palladium gold fluoride (PdAu2F8) (P21/c), for T = 300 K by r²SCAN -> 100 × F_cubic/F_harmonic at classical thermal displacements 18, 4ph percentage of the scattering rate of heat-carrying modes 13, percentage contribution of tunneling to thermal conductivity 12
RbNa2BO3 (Pmmn), Pr at the Na position by r²SCAN with HSE06 band edges (remark: further charges may be stable) -> number of unpaired electrons outside 4f shells in charge state +2 0.00, number of unpaired electrons outside 4f shells in charge state +1 1
Bi2SeO6 (Ccce) by WC (remark: doubtful) -> directionally averaged hole effective mass (harmonic mean) 1.576 mₑ
potassium iridium oxide (KIrO3) (Pn-3) by r²SCAN -> incompressibility 103 GPa
CaSmCuO3Cl (P4/nmm), for T = 300 K by r²SCAN -> frequency at 50% cumulative lattice thermal conductivity for 100 nm grains 118 cm-1, frequency at 90% cumulative lattice thermal conductivity for 100 nm grains 474 cm-1
BaSb2O6 (P-31m), F at the O position, in the growth limit that most favours this defect by r²SCAN with HSE06 band edges -> charge-state +1 formation energy (EF at the VB maximum) -2.40 eV, charge-state -1 formation energy (EF at the VB maximum) 5.92 eV
η-TiNi3 (P63/mmc) by r²SCANh -> cell volume per atom 11.3 Å3/atom [measured: volume 11.67 Å³/atom (diffraction)]
Cd3PtGa3Ge2 (P-62m), on the lattice of Mg3PtGa3Ge2 by DFT-LDA (remark: doubtful) -> mean density of states in a window of roughly ±0.2 eV centred on EF 0.388 states/eV per atom
Mg2Sc2Rh3 (R-3m) by GGA-PBEsol -> cell volume per atom 17.5 Å3/atom
film of Sr3As4 (010) [Fdd2] on Ga2AsP (100) [P-4m2] [zincblende (110)] by r²SCAN+rVV10 -> work of interfacial separation 0.980 J/m2, minimum distance across the interface d_min 2.49 Å, interfacial dipole shift -1.30 eV
NbRhSn half-Heusler, holes by r²SCAN+SOC (remark: The undoped crystal's own electrons and holes change the coefficient by 10 μV/K or more up to 10¹⁹ per cm³ at 900 K, and the second set's often at heavier doping and lower temperature too. Those values hang on the gap, and on giving electrons and holes the same relaxation time. HSE06 gives these bands a gap of 1.28 eV) -> S (900 K, doping 1e+18 cm⁻³) 80 uV/K, S (900 K, doping 1e+19 cm⁻³) 591 uV/K, S (900 K, doping 1e+20 cm⁻³) 430 uV/K, S (900 K, doping 1e+21 cm⁻³) 250 uV/K
lanthanum silver fluoride (LaAg3F12) (R-3c) by r²SCAN -> calculated lowest direct bandgap 2.02 eV
cubic BaSi2, (111) in-plane biaxial strain of +1% by SG4 -> min. optical phonon freq. at Γ (imag. as negative) 54.54 cm-1
yttrium nickel silicide (YNiSi) (I41md) by r²SCAN -> electric field gradient (EFG) Vzz at silicon nuclei 2.37 ×10²¹ V/m², asymmetry parameter of the electric field gradient at Si 0.46
ordered In1.75Ga0.25O3 (C2/c), for T = 600 K by r²SCAN -> lattice thermal conductivity 4.6 W/(m K), κ_lat without phonon-isotope scattering 4.6 W/(m K), κ_lat (grain size 100 nm) 3.4 W/(m K), lattice thermal diffusivity αL 1.5 mm²/s, constant-volume volumetric heat capacity ρc_v 3.07 MJ/(m³ K), specific-heat-weighted anharmonic phonon linewidth in percent of frequency 4.4
Pd6BBi2 (Fm-3m) by r²SCAN -> elastic modulus c11 158 GPa, elastic modulus c12 119 GPa, elastic modulus c44 19.4 GPa
MgCoGe (P4/nmm) by optPBE-vdW -> mean density of states in a window of roughly ±0.2 eV centred on EF 0.645 states/eV per atom
P-6m2 ZrTe(10-10) on F-43m BeS(110) by r²SCAN+rVV10 with HSE06 band edges (remark: this method failed a lab check: a barrier's change between two metals on one substrate) -> electron barrier height 1.46 eV, hole barrier height 2.62 eV
cesium thallium tungsten sulfide (CsTlWS4) (P21/m) by r²SCAN+SOC -> valence-band spin splitting 0.00 meV, spin-splitting parameter α of the valence band 0.00 eV Å, spin splitting of the conduction band 0.00 meV, spin-splitting parameter α of the conduction band 0.00 eV Å
lithium ruthenium technetium oxide (Li4RuTcO6) (C2) by r²SCAN (remark: without LO-TO splitting) -> highest Γ-point phonon frequency 687 cm-1
Rb2LiInP2 (Ibam) by r²SCAN+rVV10 -> energy separation ΔE to the next valence band 0.12 eV
ordered Ba0.25Sr0.25Ca0.5In (R-3m) by r²SCAN -> average atomic basin volume of barium from Bader analysis 28.7 Å3, average atomic basin volume of strontium from Bader analysis 21.3 Å3, average atomic basin volume of calcium from Bader analysis 16.9 Å3, average atomic basin volume of indium from Bader analysis 43.5 Å3
intermetallic MoZnAl2 (I4/mmm) by HSE -> calculated electronic band gap 0.00 eV
intermetallic Ca3Pd3Ga8 (C2/m) by r²SCAN -> per-atom electron population of the occupied Pd(4d) states 9.3, band center ε_4d − EF of occupied Pd states -3.62 eV, per-atom electron population of the occupied Ga(4s) states 1.2, band center ε_4s − EF of occupied Ga states -6.51 eV, per-atom electron population of the occupied Ga(4p) states 2.3, band center ε_4p − EF of occupied Ga states -3.22 eV
vanadium oxide (VO) (P2/c) by r²SCAN+U -> density 5.56 g/cm^3, decomposition energy ΔEd (compound minus competing phases) 29 meV atom⁻¹ [measured: VO (rock-salt, Fm-3m): density 5.758 g/cm³ (287 K)]
intermetallic CoRu7 (P-6m2), neutral missing Co atom, Co-rich conditions by r²SCAN -> formation energy before relaxation 2.20 eV, change in net magnetic moment 0.8 Bohr magnetons
MnPt (P4/mmm), neutral Mn vacancy by r²SCAN -> M_tot(with vacancy) − M_tot(pristine) 4.92 Bohr magnetons
barium gallium selenide (BaGa2Se4) (Cccm), missing Se atom, crystallographic site 8l, atomic coordinates 0.24, 0.91, 0 by DD-RSH-CAM -> (1-/2-) CTL above the VBM 3.29 eV, (1-/2-) CTL below the CBM 0.16 eV
intermetallic AgAu7 (Fm-3m) by r²SCAN -> Ag 4d contribution to N(EF) in states per eV per Ag atom 0.034, Au 5d contribution to N(EF) in states per eV per Au atom 0.083
lanthanum gold oxide (LaAuO3) (Pbcm) by r²SCAN -> conduction-band Fröhlich electron–phonon coupling constant 5.05, polaron binding energy E_pol (electron) 245 meV, averaged LO-phonon energy ELO 45 meV
manganese zinc carbide (Mn3ZnC2) (P63/mmc) by r²SCAN -> average atomic basin volume of manganese from Bader analysis 9.3 Å3, average atomic basin volume of zinc from Bader analysis 15.7 Å3, average atomic basin volume of carbon from Bader analysis 9.6 Å3
yttrium lutetium phosphide (Y4LuP5) (I4/m), (001) in-plane biaxial strain of +1% by HSE -> mean density of states in a window of roughly ±0.2 eV centred on EF 0.044 states/eV per atom